DFT results

formula, symmetry, system, functional, remark, result, lab value
Li₃TiSbO₆, C2, -, DFT (r2SCAN), -, electronic dielectric constant 3.80; lowest Γ-point optical vibrational wavenumber 79 1/cm; max. Gamma-point phonon frequency (incl. LO/TO splitting) 752 1/cm; ω_min of the polar optical modes 79 1/cm; birefringence Δn at zero frequency 1.67, -
Al₃P₂Sb, I4̄m2, ε_biax = +1.6% in the (001) plane, RPBE, -, hole eff. mass (directional harmonic avg.) 0.286 m₀, -
Cs₂AgPdCl₅, P4/mmm, -, DFT (r2SCAN), -, conduction-band effective mass 0.53 m₀, -
Mg2Ir4CuSiB2, P4/mbm, -, "a learned potential, quasi-harmonic to first order, on a structure that the potential relaxed and DFT didn't", -, "direction-averaged linear CTE at room temperature (MLIP) 9.1 ppm/°C; mean αL (ML potential, 300–1000 K) 10.0 ppm/°C; Grüneisen parameter γ at room temperature (MLIP) 2.07; (∂P/∂T)_V at room temperature from a machine-learned interatomic potential 5.99 MPa/K; linear thermal expansion coefficient along the a axis at room temperature from a machine-learning potential 9.3 ppm/°C; linear thermal expansivity parallel to b at room temperature (machine-learned force field) 9.3 ppm/°C", -
Cs₂Na₂BeP₂, R3̄m, -, DFT (r2SCAN), -, net magnetic moment μ 0.00 μ_B/atom, -
NaLaTi2O6, I-42m, "Ca substituting for Na, 1 in 4", PBE0, doubtful, total spin magnetic moment of the cell 0.250 μ_B; largest on-site spin moment 0.033 μ_B, -
Li₂ZnI₄ (lithium zinc iodide), Pnma, -, r²SCAN+rVV10, -, mean atomic volume 31.0 Å³/atom, volume = 31.79 Å³/atom (diffraction)
B₂AsSb, R3m, -, DFT (r2SCAN), -, mean atomic volume 16.0 Å³/atom, -
MgGeN₂ (magnesium germanium nitride), P3m1, ε_biax = +3% in the (0001) plane, hybrid DFT (HSE06), -, computed electronic band gap 1.03 eV, "MgGeN2 (Pna21): band gap = 4.28 eV (film, optical transmittance)"
YNiZn, P6̄2m, -, DFT (r2SCAN), -, solar absorption efficiency of a flat surface 36 %; LSPR quality factor −ε′/ε″ (λ = 633 nm) 0.28; R(633 nm) 57 %; visible light transmittance of a film 10 nm thick 26 %; reflectance difference between polarizations at 633 nm 3 points; ⟨ε2^inter⟩ (λ = 800–2500 nm) 42.8, -
ScTaO₄ (scandium tantalate), I4̄m2, -, DFT (PBE), doubtful, conduction-band effective mass 0.50 m₀, -
Ba₂Zn₂I, R3̄m, -, "r²SCAN+rVV10, from the optical spectrum", -, ħω_p (Drude) 2.82 eV, -
MoSeTe, P6̄m2, "In dopant on a Mo site (next to 6 Te), site fraction 1/8", rev-vdW-DF2, -, cell length a 3.402 Å; lattice constant c 14.18 Å; average bond length at the dopant site (6 nearest neighbors) 2.959 Å; ΔV_atom/V_atom 3.917 %, -
Sr₃P₂ (strontium phosphide), Pnma, -, DFT (r2SCAN), -, heat of formation -1.25 eV atom⁻¹, Sr3P2 (phase not stated): formation enthalpy = -152 kcal/mol (298 K)
Bi₂Se₃ (bismuth triselenide), Cm, -, hybrid DFT (HSE06), -, computed Eg (direct) 0.83 eV, "Bi2Se3 (tetradymite, R-3m): band gap = 0.27 eV (298 K)"
Pt2HgSe3, P-3m1, "In substituting for Pt (4-fold site), 1 in 12", DFT (r2SCAN), -, cell length a 7.473 Å; lattice constant c 5.451 Å; average bond length at the dopant site (4 nearest neighbors) 2.681 Å; ΔV_atom/V_atom 1.885 %, -
FeAsSe, P2₁2₁2₁, -, DFT (r2SCAN), -, heat of formation -0.21 eV atom⁻¹, -
K₂RhC₂, P3̄m1, -, r²SCAN+rVV10, -, crystallographic density Dx 2.85 g/cm^3; decomposition energy ΔEd (compound minus competing phases) 237 meV/atom; cohesive energy 4.40 eV atom⁻¹; total DOS at the Fermi energy 0.26 per eV per atom, -
Ir2HfAl, I4/mmm, -, DFT (r2SCAN), -, computed electronic band gap 0.00 eV, -
CoMoN₂, P6₃/mmc, -, DFT (r2SCAN), -, net magnetic moment μ 0.00 μ_B/atom, -
AlTaO4, I41/a, -, DFT (PBE), -, computed min. direct gap 3.591 eV, -
Al₄AsP₃, P4̄3m, -, GFN1-xTB (tight binding), -, "Hill-averaged shear modulus GH 35.77 GPa; VRH Young's modulus 91.63 GPa; maximum phonon frequency at Γ (simulation cell) 379.9 1/cm; energy of mixing ΔE_mix (reference states: AlAs and AlP, both in space group F4̄3m) -21.68 meV/atom; VRH Poisson's ratio 0.281; Vickers hardness (empirical model) 5.401 GPa", -
HgSnCl3, C2/m, -, r²SCAN+rVV10, -, crystallographic density Dx 5.25 g/cm^3; decomposition energy ΔEd (compound minus competing phases) 26 meV/atom; cohesive energy 2.63 eV atom⁻¹, -
YGa₂Ge₂, R3̄m, -, DFT (r2SCAN), -, heat of formation -0.43 eV atom⁻¹, -
CsSrClI₂, P4/mmm, -, DFT (PBE), doubtful, hole eff. mass (directional harmonic avg.) 1.264 m₀, -
BaNiO3-type barium titanium sulfide, -, uniaxially strained by -0.5% along [11̄00], DFT (PBE), -, cell length a 6.786 Å; lattice constant c 5.848 Å; crystallographic density Dx 3.993 g/cm^3; average nearest-neighbor distance 2.626 Å; shortest bond length from S to its first coordination sphere 2.433 Å; largest S–ligand distance in the first coordination shell 2.436 Å, "unstrained BaTiS3 (2H-BaNiO3 type, P63/mmc): a = 6.743, c = 5.832 Å"
Mn₂FePt, P4/mmm, -, LAK, doubtful: it includes the strain energy of another functional's geometry, heat of formation -0.09 eV atom⁻¹, -
Lu2O2(SO3), Cc, -, DFT (r2SCAN), -, crystallographic density Dx 7.90 g/cm^3; decomposition energy ΔEd (compound minus competing phases) 39 meV/atom; cohesive energy 6.16 eV atom⁻¹, -
SrGaAsO, P6₃mc, -, DFT (r2SCAN), -, crystallographic density Dx 4.97 g/cm^3; decomposition energy ΔEd (compound minus competing phases) -87 meV/atom; cohesive energy 4.39 eV atom⁻¹, -
Ge₂N₂O(010) surface, Cmc2₁, 8.7 Å thick film, SevenNet-0 (machine-learned potential), -, surface energy σ 1.46 J m⁻², -
RbTlTeBr₆, F4̄3m, -, r²SCAN+rVV10, -, net magnetic moment μ 0.00 μ_B/atom, -
hcp Mg, P63/mmc, -, PW91, -, electronic density of states near the Fermi level (within about 0.2 eV) 0.378 states/eV per atom; Fermi velocity averaged over the Fermi surface 9.965 10⁵ m/s; unscreened plasma energy averaged over polarisation directions 7.752 eV; ωp (basal plane) 7.538 eV; c-axis Drude plasma frequency 8.163 eV; ρ0λ averaged over transport directions 9.431 10⁻¹⁶ Ω m², -